Simulation summary

When MoAl$_{5}$ [No. 182] is calculated with r2SCAN meta-GGA, the volume is 15.1 Å³ per atom. As measured, it has a volume of 15.43 Å³/atom (diffraction).
When BaCa$_{2}$Cu$_{2}$Ga$_{2}$ [No. 166] is calculated with DFT (PBEsol), the volume is 25.8 Å³ per atom.
When NaTlNbCl6 [P-31c] is calculated with r²SCAN+rVV10, the volume is 29.0 Å³ per atom.
We ran r2SCAN meta-GGA on HfRuPtCu [No. 47] and found that its volume is 15.0 Å³ per atom.
We ran r2SCAN meta-GGA on MnZn2As2 [Ima2] and found that its volume is 20.0 Å³ per atom.
We ran r2SCAN meta-GGA on MnAl2 [C2/c] and found that its volume is 14.1 Å³ per atom.
When Rh$_{4}$Zn$_{3}$Bi [No. 139] is calculated with r²SCAN+SOC, the volume is 14.6 Å³ per atom.
When Sc$_{6}$PSe$_{5}$ [No. 12] is calculated with r2SCAN meta-GGA, the volume is 20.2 Å³ per atom.
When K$_{9}$NTe$_{3}$ [No. 221] is calculated with PET-MAD-S 1.6 (machine-learned potential), the volume is 36.7 Å³ per atom.
We ran MACE-MPA-0 (machine-learned potential) on Pt3Ag2Cu [P-3m1] and found that its volume is 15.6 Å³ per atom.
When rhombohedral NaPu3Cl8 [R-3m, no. 166] is calculated with r²SCAN+rVV10, the volume is 25.9 Å³ per atom.
We ran r²SCANh on BiSbV$_{2}$O$_{8}$ [No. 3] and found that its volume is 16.1 Å³ per atom.
When Na$_{2}$Mn(CO$_{3}$)(PO$_{4}$) [No. 11] is calculated with r²SCAN+U, the volume is 12.5 Å³ per atom.
We ran DFT (PBEsol) on Mg2CdZnO4 [P-4m2] (at 2 GPa) and found that its volume is 12.6 Å³ per atom.
When Ir$_{4}$Se$_{3}$SF$_{4}$ [No. 160] is calculated with vdW-DF3-opt1, the volume is 16.8 Å³ per atom.
When ordered Cs$_{2}$NaSb$_{0.5}$P$_{0.5}$ [No. 187] is calculated with N12, the volume is 42.4 Å³ per atom.
When Ni8Ga2B [Immm] is calculated with r2SCAN meta-GGA, the volume is 10.7 Å³ per atom.
We ran r2SCAN meta-GGA on Cu$_{6}$Au$_{12}$Ge [No. 148] and found that its volume is 15.8 Å³ per atom.
When HfAg$_{5}$ [No. 189] is calculated with DFT-LDA, the volume is 16.6 Å³ per atom.
We ran r2SCAN meta-GGA on a random solid solution of Gd$_{1.167}$Y$_{1.833}$GaO$_{6}$ [No. 36] and found that its volume is 13.5 Å³ per atom.
We ran SevenNet-l3i5+D3(BJ) (machine-learned potential) on F [No. 69] (at 2 gigapascals) (remark: doubtful: it relaxed to a cell whose proportions differ from the given one's by over 8%) and found that its volume is 11.5 Å³ per atom.
We ran r2SCAN meta-GGA on LiTaSe$_{3}$ [No. 5] and found that its volume is 23.5 Å³ per atom.
When NaCaIrH6 [P4/nmm] (-0.8% biaxial strain in the (001) plane) is calculated with HSE06 hybrid DFT, the volume is 10.5 Å³ per atom.
We ran DFT (PBEsol) on BaCu$_{3}$O$_{4}$ [No. 65] and found that its volume is 14.7 Å³ per atom. In experiments on it, the volume is 14.80 Å³/atom (diffraction).
When Hf3PAs [Cmcm] is calculated with optPBE-vdW, the volume is 19.8 Å³ per atom.
We ran DFT (PBEsol) on BaCaCdAs$_{2}$ [No. 36] and found that its volume is 27.4 Å³ per atom.
We ran r²SCAN+rVV10 on Li17Mg5Pd7Ge7Te4 [R3m] and found that its volume is 16.8 Å³ per atom.
We ran r2SCAN meta-GGA on AgNO$_{3}$ [No. 160] and found that its volume is 12.2 Å³ per atom. In experiments on AgNO3 (Pbca), the volume is 12.97 Å³/atom (diffraction).
When BaSbAsO$_{6}$ [No. 149] (at 16 gigapascals) is calculated with TM, the volume is 13.0 Å³ per atom.
When CuScOSe [No. 17] is calculated with r2SCAN meta-GGA, the volume is 18.8 Å³ per atom.
When NaSCN [No. 62] is calculated with r²SCAN+rVV10, the volume is 18.1 Å³ per atom. In the lab, NaSCN (Pnma) shows a volume of 19.36 Å³/atom (diffraction).
When ScAuAg [No. 107] is calculated with DFT (PBEsol), the volume is 17.9 Å³ per atom.